Calculated properties

At the DFT (PBEsol) level, Ta6CN2 (space group P312, trigonal) shows an atomic volume of 13.2 Å3/atom. At the r²SCAN+rVV10 level, InTaOBr2Cl2 (space group C2) shows an atomic volume of 25.1 Å3/atom. According to r²SCAN+D3(BJ), SbS2 (space group C2/m, monoclinic) (+1.5% biaxial strain in the (001) plane) has an atomic volume of 24.0 Å3/atom. At the LAK level, rock-salt LaN shows an atomic volume of 19.2 Å3/atom. In the lab, it shows a volume of 18.62 Å³/atom (diffraction). At the r²SCAN+rVV10 level, RbNaThBr6 (space group P-31c, trigonal) shows an atomic volume of 38.4 Å3/atom. According to DFT (r2SCAN), TiTaMnFe (space group P4mm, tetragonal) has an atomic volume of 13.5 Å3/atom. At the Stillinger-Weber (force field) level, Hg4S3Te (space group P3m1) shows an atomic volume of 26.9 Å3/atom. According to r²SCAN+D3(BJ)-ATM, C6H6In2F2O4 (space group P-1, triclinic) has an atomic volume of 10.8 Å3/atom. At the DFT (PBEsol) level, LiCu2VSe4 (space group P-42m, tetragonal) shows an atomic volume of 23.1 Å3/atom. According to rMS-RPBEl, Ti6CuRu2Zn3 (space group Cmmm, orthorhombic) has an atomic volume of 15.0 Å3/atom. According to DFT (PBEsol), CsRbCaH4 (space group I4mm, tetragonal) has an atomic volume of 21.5 Å3/atom. At the DFT (PBEsol) level, SnGe4S2Se3 (space group R3m) shows an atomic volume of 21.7 Å3/atom. According to r²SCAN+rVV10, HgGa2Br8 (space group C2/c, monoclinic) has an atomic volume of 31.2 Å3/atom. According to DFT (r2SCAN), FeCoSi4 (space group Cmce, orthorhombic) has an atomic volume of 12.5 Å3/atom. According to DFT (LDA), TaTiNi2Ge4 (space group P4mm, tetragonal) (at 10 GPa) has an atomic volume of 13.3 Å3/atom. At the DFT (r2SCAN) level, chalcopyrite-type CuPN2 (+2.25% uniaxial strain along [110]) shows an atomic volume of 9.6 Å3/atom.